We ran r2SCAN+rVV10 on the (010) surface plane of orthorhombic Na5BaI7 (Cmcm) and found that its surface formation energy is 0.3 J/m2.
We ran r2SCAN+rVV10 on monoclinic (H3O)(HF)F (P21/c) and found that its V/N is 8 Å³/atom. Experimentally, (H3O)(HF)F (P21/c) has a volume of 8.41 Å³/atom (diffraction).
When the (001) surface plane of orthorhombic La2PdCu (Amm2) (La-terminated, with Cu beneath) is calculated with r²SCAN, the workfunction is 2.5 eV.
When Cl on S's site next to Na on Zn's site in zinc-blende ZnS (F-43m) is calculated with HSE, the μ_spin(q = 0) is 0 Bohr magnetons.
When a neutral P vacancy in Pd3P2S8 (P-3m1) (P-rich) is calculated with r2SCAN+rVV10 (remark: ends as S on P's site beside a vacancy of S), the energy of formation with atoms fixed at their unrelaxed positions is 6.27 eV and the Δμ_tot is 1 Bohr magnetons.
When monoclinic Ba2ScTaS6 (P21/c) is calculated with r²SCAN, the E_f is -2.0 eV per atom.
When orthorhombic Ba2LaMnSe5 (Cmc21) is calculated with r2SCAN+rVV10, the electron density-of-states effective mass is 5.1 m0, the conduction-band effective DOS at 300 K is 2.9e+20 per cm³, the energy offset of the next same-spin conduction band is 0.00 eV, the hole effective mass mh* is 4.3 m0, the hole DOS effective mass is 9.3 m0 and the valence-band effective DOS at 300 K is 7.1e+20 per cm³.
When monoclinic Y4IrTeSe2 (P2/m) is calculated with r2SCAN+rVV10, the bulk resistivity times mean free path along the axis where the product is largest is 106 ×10⁻¹⁶ Ω m².